{"compound": "AgNb5", "space_group": "Cmmm", "method": "r2SCAN", "formation energy [eV/atom]": 0.12}
{"compound": "AlPd8Sn2", "space_group": "Immm", "method": "r2SCAN", "colour CIELAB (L*)": 82, "colour CIELAB (a*)": 0.00, "colour CIELAB (b*)": 3, "colour CIELAB (C*)": 3}
{"compound": "Ta3Nb2", "space_group": "R-3m", "method": "r2SCAN", "density [g/cm³]": 13.44, "mean distance to the nearest neighbour [Å]": 2.818, "lattice constant a [Å]": 4.681, "lattice constant c [Å]": 14.23, "mean distance from the Nb site to its 8 nearest neighbours [Å]": 2.845}
{"compound": "In5As4Sb", "space_group": "I-4", "method": "PBEsol", "lowest optical phonon at the zone centre (negative if imaginary) [cm⁻¹]": 52.30}
{"compound": "BeCdSn2As4", "space_group": "I-42m", "system": "at 300 K", "method": "r2SCAN+rVV10", "frequency below which heat is carried (50%) [cm-1]": 38, "frequency below which heat is carried (90%) [cm-1]": 88}
{"compound": "Bi2F11Fe", "space_group": "Ibam", "method": "r2SCAN+U", "electrons per atom (filled shells, F 2p)": 5.6, "band centre from the Fermi level (filled shells, F 2p) [eV]": -3.24}
{"compound": "C15 ErPt2", "method": "LAK", "lattice constant a [Å]": 7.686, "lab value": "a = 7.575 Å (diffraction)"}
{"compound": "TlHCl2", "space_group": "I4/mcm", "method": "r2SCAN+rVV10", "field gradient Vzz (Cl) [×10²¹ V/m²]": 11.3, "field gradient's asymmetry (Cl)": 0.10, "quadrupole coupling size (Cl) [MHz]": 22.3, "highest NQR line (Cl) [MHz]": 11.2}